Simulation summary

| formula | symmetry | case | functional | remark | result | experimental value |
|---|---|---|---|---|---|---|
| Cs<sub>2</sub>PtS<sub>2</sub> | Immm, No. 71 | - | PET-OMAD-S (machine-learned potential) | - | minimum optical phonon frequency ω<sub>min</sub> at the Γ point (imaginary modes negative) 51.90 cm⁻¹; orientation-averaged phonon thermal conductivity at room temperature 2.600 W/(m K); isotopically pure lattice thermal conductivity κ<sub>pure</sub> at room temperature, averaged over x, y and z 2.613 W/(m K) | - |
| Ge3N4 | P31c | - | r2SCAN | - | percent expansion of the a axis for 1% volume expansion 0.34; Δc/c (%) per 1% ΔV/V 0.33 | - |
| Mo<sub>3</sub>Zn | Pm-3n, No. 223 | - | PET-OMat-S (machine-learned potential) | - | isotropic shear modulus μ (Hill approximation) 39.23 GPa; E<sub>Hill</sub> 110.7 GPa; elastic stiffness coefficient c<sub>11</sub> 247.7 GPa; elastic stiffness coefficient c<sub>12</sub> 184.3 GPa; elastic stiffness coefficient c<sub>44</sub> 45.22 GPa; Poisson's ratio (Voigt–Reuss–Hill average) 0.410 | - |
| 1T-Se<sub>2</sub>Ta | - | - | rev-vdW-DF2 | - | elastic stiffness coefficient c<sub>33</sub> 48.89 GPa; elastic stiffness coefficient c<sub>44</sub> 17.13 GPa; Poisson's ratio (Voigt–Reuss–Hill average) 0.210 | - |
| AlCuLa | P-62m, No. 189 | - | r2SCAN | - | modulus of rigidity (G) 24.6 GPa; Young's modulus (Y) 65.2 GPa; Poisson's ratio 0.32; density 5.94 g/cm³; bulk modulus 53.4 GPa; A^U 3.5 | - |
| InSiTe3 | P-31m | holes | HSE06 + SOC | - | maximum power factor per unit relaxation time (PF/τ) at room temperature 15 ×10¹⁰ W/(m K² s); maximum power factor per unit relaxation time (PF/τ) at 600 K 36 ×10¹⁰ W/(m K² s); maximum power factor per unit relaxation time (PF/τ) at 900 K 51 ×10¹⁰ W/(m K² s) | - |
| Ti2TeSe6 | C2/m | - | HSE06 + SOC | - | intrinsic S(300 K) along the σ<sub>max</sub> axis -230 uV/K; intrinsic S(600 K) along the σ<sub>max</sub> axis -103 uV/K; intrinsic S(900 K) along the σ<sub>max</sub> axis -39 uV/K; intrinsic S at room temperature along the principal axis with the second-largest σ 427 uV/K; intrinsic S at T = 600 K along the principal axis with the second-largest σ 210 uV/K; intrinsic S at T = 900 K along the principal axis with the second-largest σ 128 uV/K | - |
| SeTi | Pnma, No. 62 | - | SevenNet-l3i5 (machine-learned potential) | - | volume per atom 17.7 Å^3/atom | volume 17.56 Å³/atom (diffraction) |
| MgO | Fm-3m, No. 225 | Sc<sub>Mg</sub> center | HSE06 | - | (+/0) thermodynamic transition level above the valence band edge 6.27 eV; (+/0) thermodynamic transition level below the conduction band edge 0.27 eV | - |
| Ir<sub>2</sub>NiZn<sub>5</sub> | I4/mmm, No. 139 | - | r2SCAN | - | mean Bader charge on nickel atoms -0.10 e; mean Bader charge on iridium atoms -0.92 e; mean Bader charge on zinc atoms 0.39 e | - |
| UTeS | Pnma | - | r2SCAN | - | calculated SOC-corrected band gap 0.00 eV | - |
| Ge4Te3Se | R3m | (10-11) surface | r²SCAN+rVV10 | - | surface energy per unit area 0.35 J/m² | - |
| Fe4Rh2Pd3 | P-3m1 | - | r2SCAN | - | modulus of rigidity (G) 36.3 GPa; Young's modulus (Y) 102 GPa; Poisson's ratio 0.41; density 9.97 g/cm³; bulk modulus 190 GPa; A^U 30 | - |
| clinoenstatite (MgO<sub>3</sub>Si) | - | N<sub>O</sub> center, at (0.39, 0.22, 0.51) on a 4e lattice site | HSE06 | - | luminescence band width at room temperature for capture of an electron by the defect with charge 0 0.85 eV | - |
| Gd2GeBr2 | P-3m1 | - | HSE06 | - | calculated energy band gap 0.48 eV | - |
| Pt<sub>2</sub>Si<sub>2</sub>Y | P4/nmm, No. 129 | - | r2SCAN | - | mean Bader charge on yttrium atoms 1.81 e; mean Bader charge on platinum atoms -1.87 e; mean Bader charge on silicon atoms 0.97 e | - |
| V3Pd2Pt | P4/mmm | +2.4% uniaxial strain along [110] | r2SCAN | - | avg. transverse strain ε<sub>T</sub> -0.870 % | - |
| Ca<sub>3</sub>Ge<sub>4</sub>Ir<sub>4</sub> | I-43m, No. 217 | - | r2SCAN | - | real permittivity ε′ at 633 nm 2.6; ε″(633 nm) 10 | - |
| Al<sub>4</sub>Ni<sub>3</sub>Ru | P4/mmm, No. 123 | - | r2SCAN | - | modulus of rigidity (G) 96.2 GPa; Young's modulus (Y) 246 GPa; Poisson's ratio 0.28; density 6.56 g/cm³; bulk modulus 185 GPa; A^U 0.65 | - |
| BaCl<sub>3</sub>Cu | P2<sub>1</sub>/c, No. 14 | - | r²SCAN+rVV10 | - | Cu–Cl nearest-neighbor distance 2.19 Å; Ba–Cl nearest-neighbor distance 3.11 Å | - |
| IrPdSb | P2<sub>1</sub>/m, No. 11 | - | r2SCAN | - | palladium electric field gradient (V<sub>zz</sub>) -5.23 ×10²¹ V/m²; EFG asymmetry parameter η at the Pd site 0.12; absolute value of the nuclear quadrupole coupling constant of palladium 83.5 MHz; highest-frequency Pd NQR line 25.0 MHz; antimony electric field gradient (V<sub>zz</sub>) -14.9 ×10²¹ V/m²; EFG asymmetry parameter η at the Sb site 0.13 | - |
| Eu<sub>2</sub>O<sub>7</sub>SbTi | Ima2, No. 46 | - | r2SCAN | - | ω<sub>p</sub> 0.41 eV; √⟨v_F²⟩ 0.33 ×10⁵ m/s; ρ<sub>0</sub> × λ 112 ×10⁻¹⁶ Ω m²; smallest intraband plasma frequency 0.25 eV; largest principal value of ω<sub>p</sub> 0.49 eV; ρ × λ (best axis) 85.9 ×10⁻¹⁶ Ω m² | - |
| AuHS | P-1, No. 2 | - | rev-vdW-DF2 | - | ΔE<sub>f</sub> -0.06 eV/atom | - |
| Au<sub>6</sub>Bi<sub>2</sub>Ge | P-3m1, No. 164 | (10-10) slab, 10.1-Å-thick slab | HSE12 | - | average DOS within approximately ±0.2 eV of the Fermi level 0.261 states/eV per atom | - |
| HI<sub>2</sub>Lu | P6<sub>3</sub>/mmc, No. 194 | - | r²SCAN + SOC | - | valence-band spin-splitting energy 0.00 meV; coefficient α of the SOC-induced valence-band spin splitting 0.00 eV Å; conduction-electron spin splitting 0.00 meV; conduction-band spin-splitting coefficient α 0.00 eV Å | - |
| Mn<sub>2</sub>NZn | C2/m, No. 12 | - | r2SCAN | metallic, and in good metals electrons carry most of the heat | Pugh ratio (K/G) 1.28; longitudinal acoustic velocity 5.62 km s⁻¹; transverse wave speed c<sub>T</sub> 3.48 km s⁻¹; average sound velocity 3.83 km s⁻¹; Debye characteristic temperature 500 K; minimum lattice contribution to the thermal conductivity 1.3 W/(m K) | - |
| GaNTi<sub>2</sub> | R-3m, No. 166 | - | HSE06 | without LO-TO splitting | ω<sub>max</sub>(Γ) 616 cm⁻¹ | - |
| junction between AlSb<sub>0.375</sub>P<sub>0.625</sub> and Ga<sub>0.6875</sub>Al<sub>0.3125</sub>As, (001) orientation, at the in-plane lattice constant of Al<sub>0.625</sub>Ga<sub>0.375</sub>As | - | - | HSE06 + SOC | - | CBO (second layer relative to the first layer) 0.254 eV; VBO (first layer relative to the second layer) 0.124 eV; calculated band gap of the first layer 1.325 eV; calculated band gap of the second layer 1.704 eV | - |
| alpha-Ti | - | - | LDA | - | average DOS within approximately ±0.2 eV of the Fermi level 1.163 states/eV per atom; ⟨v<sub>F</sub>⟩ 2.643 10⁵ m/s; directionally averaged bare plasma frequency 4.070 eV; bare in-plane plasma frequency ω<sub>p</sub>,ab 4.033 eV; Drude plasma frequency for light polarized along c 4.144 eV; product of resistivity and electron mean free path, averaged over directions 10.93 10⁻¹⁶ Ω m² | plasma energy 2.52 eV (Drude fit by eye to infrared optical constants) |
| C<sub>9</sub>H<sub>11</sub>NO<sub>5</sub>S | P2<sub>1</sub>, No. 4 | - | r²SCAN+rVV10 | - | volume per atom 9.4 Å^3/atom | - |
| Au<sub>2</sub>Mg<sub>6</sub>Pt | Immm, No. 71 | - | r2SCAN | - | B<sub>0</sub> 64 GPa | - |
| Al<sub>3</sub>Ge<sub>3</sub>ILi<sub>4</sub>O<sub>12</sub> | P-43n, No. 218 | - | r2SCAN | - | rms vibrational amplitude of lithium along a single axis at T = 0 K 0.088 Å; rms vibrational amplitude of aluminum along a single axis at T = 0 K 0.045 Å; rms vibrational amplitude of germanium along a single axis at T = 0 K 0.037 Å; rms vibrational amplitude of oxygen along a single axis at T = 0 K 0.058 Å; rms vibrational amplitude of iodine along a single axis at T = 0 K 0.049 Å | - |